| Crystal | Symmetry | Case | Theory | Result | expt. |
|---|---|---|---|---|---|
| wurtzite GaSb | P63mc | - | PET-OMAD-S (machine-learned potential) | entropy at 298.15 K 79.10 J/(mol K) | GaSb (F-43m): standard entropy = 18.18 cal/(mol K) (298.15 K) |
| SnLi₂Se₃ | P-31m, No. 162 | - | PBEsol, harmonic | top-to-bottom frequency ratio of the lowest-lying gap in the PBEsol phonon spectrum (1 when there is no gap) 1.07; phonon zero-point energy (ZPE) with the PBEsol functional 29.5 meV/atom; S_vib (298 K, PBEsol) 212.4 J/(mol K); vibrational heat capacity at 298 K from PBEsol harmonic phonon calculations 141.6 J/(mol K) | - |
| RuMoGe | Pnma, No. 62 | element: Ge | a learned potential, harmonic, at constant volume, on a structure that the potential relaxed and DFT didn't | harmonic phonon heat capacity at 298 K calculated with a machine-learned potential 69.3 J/(mol K) | - |
| L10 CdPt | - | - | PBEsol | lowest optical-branch frequency at the BZ center (negative for an imaginary mode) 128.2 cm^-1; coefficient of linear expansion at 300 K averaged over the three principal axes 12.28 ×10⁻⁶ K⁻¹; linear thermal expansivity normal to the c-axis at 300 K 12.57 ×10⁻⁶ K⁻¹; linear thermal expansivity along c at 300 K 11.71 ×10⁻⁶ K⁻¹; Grüneisen γ(300 K) 2.576; isobaric heat capacity C_p at T = 300 K 50.24 J/(mol K) | - |
| Na3Al3B4O12 | I-43d | element: Na | a learned potential, harmonic, on a structure that the potential relaxed and DFT didn't | upper-to-lower edge frequency ratio of the lowest phonon band gap (machine-learning potential, 1 if no gap) 1.09; MLIP zero-point energy E_ZPE 101.4 meV/atom; harmonic lattice entropy at 298 K from ML force field phonons 367 J/(mol K); Na-projected average phonon frequency ⟨ω⟩ (ML potential) 186 cm^-1; one-dimensional root-mean-square displacement of sodium at 298 K (MLIP) 0.156 angstrom | - |
| In₂ScNa₃S₆ | C2/m, No. 12 | - | PBEsol | average high-frequency dielectric constant 6.211; coefficient of linear expansion at 300 K averaged over the three principal axes 17.52 ×10⁻⁶ K⁻¹; Grüneisen γ(300 K) 1.435; isobaric heat capacity C_p at T = 300 K 285.4 J/(mol K); entropy at 298.15 K 377.4 J/(mol K); isotropically averaged refractive index n(λ → ∞) 2.492 | - |
| GeIr2OsSe5 | Pca21 | element: Ge | a learned potential, harmonic, at constant volume, on a structure that the potential relaxed and DFT didn't | harmonic phonon heat capacity at 298 K calculated with a machine-learned potential 207.0 J/(mol K) | - |
| gallium arsenide (GaAs) | - | - | PBEsol | coefficient of linear expansion at 300 K averaged over the three principal axes 6.112 ×10⁻⁶ K⁻¹; Grüneisen γ(300 K) 0.747; isobaric heat capacity C_p at T = 300 K 46.70 J/(mol K); entropy at 298.15 K 66.24 J/(mol K) | linear thermal expansion coefficient = 5.73 10⁻⁶/K (300 K), Grüneisen parameter = 0.75 (high-temperature value, thermal expansion), heat capacity = 46.2 J/(mol K) (298.15 K, evaluated compilation), standard entropy = 64.2 J/(mol K) (298 K) |